DFT results

defect chalcopyrite manganese gallium selenide, -3.6% biaxial strain in the (001) plane, other dimensions held | PBEsol | largest local spin magnetic moment μ_spin: 4.100 Bohr magnetons | elastic strain energy: 17.02 meV/atom | average in-plane normal stress (+ tensile, − compressive): -3.446 GPa; vs experimental value: unstrained MnGa2Se4 (I-4): ordered moment = 4.8 μB (for Mn, neutron powder diffraction at 4.2 and 3 K)
stannite Cu2CdSiTe4 [I-42m], (001) surface | the study of adsorption in HSE06 (starting from r2SCAN's structures) (remark: at this coverage) | energy of hydrogen adsorption with the Heyd–Scuseria–Ernzerhof (HSE06) functional: 1.04 eV
ordered Mg0.25Zn0.75Pd [P4/mmm], neutral Pd_{Mg}, 32-atom cell, from the pure elements | r2SCAN | ΔEf: 0.99 eV
MgFeF5 [P2_1/c] | r2SCAN+U | TMF: 97 K | Weiss constant θ: -101 K | magnon band width: 10 meV | maximum spin-wave velocity: 5.6 km/s | lowest spin-wave speed c_min: 0.46 km/s
NaCl-type barium polonide | PBEsol | bulk elastic modulus: 29 GPa
Nb4N5 (100)/YVO4 (100) | r2SCAN+rVV10 with HSE06 band edges (remark: this method failed a lab check: a barrier's change between two metals on one substrate) | electron barrier height: 0.28 eV | hole barrier height: 4.17 eV
sinoite (disilicon dinitride oxide), C_{N}-C_{N} complex | HSE06 | pair binding energy for Fermi level at the valence band maximum (positive = bound): 0.94 eV | pair binding energy for Fermi level in the middle of the gap (positive = bound): -0.44 eV | pair binding energy for Fermi level at the conduction band minimum (positive = bound): -0.83 eV | pair binding energy for neutral pair from neutral constituents (positive = bound): -0.02 eV
MgCu2Al [P6_3/mmc] | r2SCAN | width of the hyperbolic region: 0.22 eV | mean imaginary dielectric constant ε₂ due to interband transitions at wavelengths of 800 to 2500 nm: 13